Calculated properties

compound  symmetry  functional  result  measured
In₄P₆S₁₈  P2₁/c  r2SCAN+rVV10  band-gap shift per unit pressure 78.2 meV/GPa; computed derivative of the band gap with respect to ln V -1.87 eV; computed direct-gap volume deformation potential a_V -2.45 eV; bulk modulus of elasticity 23.9 GPa  -
MgMo₂O₁₀P₂  P1  r2SCAN+U  band-gap shift per unit pressure -44.4 meV/GPa; computed derivative of the band gap with respect to ln V 3.89 eV; volume scaling exponent of the magnetic moment -0.16; bulk modulus of elasticity 87.7 GPa  -
InAu₂SbSe₄  P1  r2SCAN+rVV10  band-gap shift per unit pressure -252 meV/GPa; computed derivative of the band gap with respect to ln V 5.39 eV; computed direct-gap volume deformation potential a_V 4.61 eV; bulk modulus of elasticity 21.4 GPa  -
Ag2GaBO4  I-4  r2SCAN meta-GGA  band-gap shift per unit pressure 3.7 meV/GPa; computed derivative of the band gap with respect to ln V -0.56 eV; computed direct-gap volume deformation potential a_V -1.00 eV; bulk modulus of elasticity 152 GPa  -
TiSr₂Si₂O₈  P4bm  r2SCAN meta-GGA  band-gap shift per unit pressure 25.0 meV/GPa; computed derivative of the band gap with respect to ln V -2.16 eV; computed direct-gap volume deformation potential a_V -2.16 eV; bulk modulus of elasticity 86.4 GPa  -
sodium scandium pyrophosphate (NaScP₂O₇)  P2₁/c  r2SCAN meta-GGA  band-gap shift per unit pressure 69.1 meV/GPa; computed derivative of the band gap with respect to ln V -4.16 eV; computed direct-gap volume deformation potential a_V -4.01 eV; bulk modulus of elasticity 60.2 GPa  -
Tl2CN2  P-1  r2SCAN+rVV10  band-gap shift per unit pressure -116 meV/GPa; computed derivative of the band gap with respect to ln V 2.03 eV; bulk modulus of elasticity 17.4 GPa  -
TiTe₂O₆  P2₁/c  r2SCAN meta-GGA  band-gap shift per unit pressure -14.0 meV/GPa; computed derivative of the band gap with respect to ln V 0.49 eV; computed direct-gap volume deformation potential a_V 1.90 eV; bulk modulus of elasticity 35.2 GPa  -
C₁₁H₁₈EuI₂N₄O₃  P-1  r2SCAN+rVV10  band-gap shift per unit pressure -18.4 meV/GPa; computed derivative of the band gap with respect to ln V 0.26 eV; computed direct-gap volume deformation potential a_V 0.24 eV; volume scaling exponent of the magnetic moment 0.00; bulk modulus of elasticity 14.1 GPa  -
Na2Mn2S3  C2/c  r2SCAN meta-GGA  band-gap shift per unit pressure -62.7 meV/GPa; computed derivative of the band gap with respect to ln V 2.38 eV; computed direct-gap volume deformation potential a_V 2.50 eV; volume scaling exponent of the magnetic moment 0.18; bulk modulus of elasticity 38.0 GPa  -
SrMgFeP₂O₈  P-1  r2SCAN+U  band-gap shift per unit pressure -3.0 meV/GPa; computed derivative of the band gap with respect to ln V 0.26 eV; computed direct-gap volume deformation potential a_V 0.25 eV; volume scaling exponent of the magnetic moment 0.01; bulk modulus of elasticity 86.5 GPa  -
thallium tribromide (TlBr₃)  C2/m  r2SCAN+rVV10  band-gap shift per unit pressure -72.7 meV/GPa; computed derivative of the band gap with respect to ln V 1.03 eV; computed direct-gap volume deformation potential a_V 1.21 eV; bulk modulus of elasticity 14.2 GPa  -
monoclinic dibarium magnesium disilicate  -  r2SCAN meta-GGA  band-gap shift per unit pressure 60.4 meV/GPa; computed derivative of the band gap with respect to ln V -4.88 eV; computed direct-gap volume deformation potential a_V -5.10 eV; bulk modulus of elasticity 80.8 GPa  bulk modulus 85 GPa (high-pressure synchrotron X-ray diffraction)
Yb₂SrO₄  Pnma  r2SCAN meta-GGA  band-gap shift per unit pressure -0.7 meV/GPa; computed derivative of the band gap with respect to ln V 0.09 eV; computed direct-gap volume deformation potential a_V -0.13 eV; volume scaling exponent of the magnetic moment 0.01; bulk modulus of elasticity 128 GPa  -
GaNbO4  P2/c  r2SCAN meta-GGA  band-gap shift per unit pressure 15.6 meV/GPa; computed derivative of the band gap with respect to ln V -3.30 eV; computed direct-gap volume deformation potential a_V -3.08 eV; bulk modulus of elasticity 211 GPa  -
Ag2Ge3Te4  C2/m  r2SCAN+rVV10  band-gap shift per unit pressure -97.8 meV/GPa; computed derivative of the band gap with respect to ln V 3.03 eV; bulk modulus of elasticity 31.0 GPa  -
InPS₄  P2₁/c  r2SCAN+rVV10  band-gap shift per unit pressure -29.2 meV/GPa; computed derivative of the band gap with respect to ln V 0.45 eV; computed direct-gap volume deformation potential a_V 0.45 eV; bulk modulus of elasticity 15.6 GPa  -
CrAl₁₉O₃₀  P1  r2SCAN+U  band-gap shift per unit pressure 12.1 meV/GPa; computed derivative of the band gap with respect to ln V -3.10 eV; volume scaling exponent of the magnetic moment 0.12; bulk modulus of elasticity 255 GPa  -
Y₄N₂S₃  C2/m  r2SCAN meta-GGA  band-gap shift per unit pressure -40.5 meV/GPa; computed derivative of the band gap with respect to ln V 3.37 eV; computed direct-gap volume deformation potential a_V 3.70 eV; bulk modulus of elasticity 83.2 GPa  -
BiLa₂O₅  C2  r2SCAN meta-GGA  band-gap shift per unit pressure 22.6 meV/GPa; computed derivative of the band gap with respect to ln V -2.07 eV; computed direct-gap volume deformation potential a_V -3.10 eV; bulk modulus of elasticity 91.6 GPa  -
Ca₅As₂OS  Cmc2₁  r2SCAN meta-GGA  band-gap shift per unit pressure -2.7 meV/GPa; computed derivative of the band gap with respect to ln V 0.11 eV; computed direct-gap volume deformation potential a_V 0.11 eV; bulk modulus of elasticity 41.2 GPa  -
C₈H₆BrCl₃O  P-1  r2SCAN+rVV10  band-gap shift per unit pressure -82.9 meV/GPa; computed derivative of the band gap with respect to ln V 0.91 eV; computed direct-gap volume deformation potential a_V 0.83 eV; bulk modulus of elasticity 11.0 GPa  -
K2NiF4-type ZrBa₂S₄  -  r2SCAN+rVV10  band-gap shift per unit pressure -21.4 meV/GPa; computed derivative of the band gap with respect to ln V 1.34 eV; computed direct-gap volume deformation potential a_V 2.43 eV; bulk modulus of elasticity 62.5 GPa  -
VSrF₄  C2/c  r2SCAN+U  band-gap shift per unit pressure 33.7 meV/GPa; computed derivative of the band gap with respect to ln V -2.31 eV; computed direct-gap volume deformation potential a_V -2.41 eV; volume scaling exponent of the magnetic moment 0.05; bulk modulus of elasticity 68.5 GPa  -